Simulation summary

formula; system; method; average κL at room temperature (HSE06, BTE) [W/(m·K)]; HSE06-BTE phonon thermal conductivity at room temperature, minimised over all directions [W/(m·K)]; κL anisotropy (max/min) at room temperature from the HSE06 phonon BTE; mode-averaged relative phonon linewidth ⟨Γ/ω⟩ (HSE06 + BTE, 300 K) [%]; proportion of lattice thermal conductivity due to interband phonon tunnelling at room temperature (Boltzmann transport, HSE06) [%]; lab value
epsilon-GaSe; temperature: 300; Boltzmann equation in the hybrid HSE06+D3; 16.89; 2.63; 9.13; 0.71; 0.27; thermal conductivity 16.2 W/(m K) (single crystal, in the basal plane, 300 K, read from curves of Guseinov & Rasulov 1966)